{"formula": "CeAm2TaO6", "sg": "P21/c", "xc": "r2SCAN+U", "volume [Å³/atom]": 15}
{"formula": "NaSmGeO4", "sg": "Pnma", "experiment": "NaSmGeO4 (Pna21): volume 14.31 Å³/atom (diffraction)", "xc": "HSE06", "volume [Å³/atom]": 15}
{"formula": "Y2CrS4", "sg": "Pca21", "xc": "r2SCAN", "volume [Å³/atom]": 21}
{"formula": "Mn2OF2", "sg": "C2/c", "xc": "r2SCAN+U", "volume [Å³/atom]": 13}
{"formula": "ScSn", "sg": "Pnma", "xc": "r2SCAN", "volume [Å³/atom]": 24}
{"formula": "TiRuRhSn", "sg": "F-43m", "xc": "PBEsol", "volume [Å³/atom]": 15}
{"formula": "CmOCl", "sg": "P4/nmm", "xc": "r2SCAN", "volume [Å³/atom]": 18}
{"formula": "ordered W0.25Mo0.75S1.5Se0.5", "sg": "Imm2", "case": "under 2 GPa", "xc": "r2SCAN+rVV10", "volume [Å³/atom]": 18}
{"formula": "La2GaTe", "sg": "Cmcm", "xc": "AM05", "volume [Å³/atom]": 30}
{"formula": "CsBrCl2", "sg": "P63/mmc", "case": "+1% (0001) biaxial strain", "xc": "PBEsol", "volume [Å³/atom]": 50}
{"formula": "Li2ZnGeS4", "sg": "I-42m", "experiment": "Li2ZnGeS4 (Pc): volume 19.84 Å³/atom (296 K, diffraction)", "xc": "r2SCAN", "volume [Å³/atom]": 20}
{"formula": "gamma-In2Se3", "sg": "P61", "experiment": "volume 28.22 Å³/atom (diffraction)", "xc": "r2SCAN+rVV10", "volume [Å³/atom]": 29}
{"formula": "Co4SnSb12", "sg": "Im-3", "xc": "r2SCAN", "volume [Å³/atom]": 22}
{"formula": "H5AsCl2", "sg": "Imm2", "xc": "r2SCAN+D3(BJ)", "volume [Å³/atom]": 19}
{"formula": "Ru2Cu7Al3", "sg": "I-4m2", "xc": "PBEsol", "volume [Å³/atom]": 12}
{"formula": "C15H14FeO4", "sg": "Cc", "xc": "r2SCAN+rVV10", "volume [Å³/atom]": 9}